Simulation summary

RbTaB2O6 [Ima2] by r2SCAN meta-GGA -> energy of formation -2.78 eV/atom
monoclinic SnGeSb₄Se₈ [Cm, No. 8], +0.5% axial strain in the [100] direction by GGA-PBE -> energy relative to the unstrained cell 0.056 meV/atom, uniaxial stress, positive in tension 0.129 GPa
tetragonal TaO(PO₄) (tantalum oxyphosphate) [P4₁, No. 76] by at 0 K, r²SCAN -> largest clamped Pockels coefficient r 59.70 pm/V, clamped n³r in the best direction 484.5 pm/V, largest clamped n³r over the permittivity along the field 12.40 pm/V
Pd2SnWS4 [I-42m] by r²SCAN+rVV10 -> density 6.45 g/cm³, energy above competing phases 298 meV/atom, cohesive energy 4.51 eV/atom
trigonal Ti₂CaN₃ [P3̄m1, No. 164] by PBEsol with the coupling to phonons -> Sommerfeld coefficient γ 6.35 mJ/(mol K²)
tetragonal CoLaGeSi₂ [I4mm, No. 107] by r2SCAN meta-GGA -> energy of formation -0.60 eV/atom
tetragonal TiZr₂NbN₄ [P4/mmm, No. 123] by r2SCAN meta-GGA -> lowest optical phonon at the zone centre (negative if imaginary) 150.3 cm⁻¹
orthorhombic ReMoO₅ [Amm2, No. 38] by r2SCAN meta-GGA -> net moment 0.00 μB/atom
cubic potassium hexabromotellurate by r²SCAN+rVV10 -> density 3.80 g/cm³, energy above competing phases 23 meV/atom, cohesive energy 2.60 eV/atom
tetragonal Zn₂MgO₃ [I4̄m2, No. 119], (100) biaxial strain, ε = +2% by HSE06@PBE -> theoretical smallest direct gap 3.081 eV; vs experiment: Zn2MgO3 (alloy, P63mc): band gap = 3.99 eV (film, optical transmission)
CdAlCl4 [C2/m] by HSE06 hybrid DFT -> theoretical least direct gap 3.94 eV
orthorhombic ScBN₂ [Amm2, No. 38] by rev-vdW-DF2 -> lowest optical phonon at the zone centre (negative if imaginary) 70.41 cm⁻¹
orthorhombic Al₂LiSbO₆ [Pmn2₁, No. 31] by r2SCAN meta-GGA -> density 4.79 g/cm³, energy above competing phases 56 meV/atom, cohesive energy 5.37 eV/atom
trigonal Fe₅Cs₂O₉ [P3̄m1, No. 164] by r²SCAN+rVV10 -> largest atomic moment 3.62 μB, magnetisation 0.00 T, size of the spin polarisation at Fermi level 0.0 %, lead of parallel spins over the best other order -310 meV per magnetic atom
tetragonal AgCs₂F₆ [I4/mmm, No. 139] by r²SCAN+rVV10 -> energy of formation -2.07 eV/atom
CdI2-type titanium dichloride, double counting: following, kelvin: 600 by PBEsol+DMFT at 600 K, paramagnetic -> paramagnet's gap by DMFT 0.8 eV, paramagnet's largest lasting local moment along one axis by DMFT 1.9 μB, largest instantaneous local moment along one axis by DMFT 2.07 μB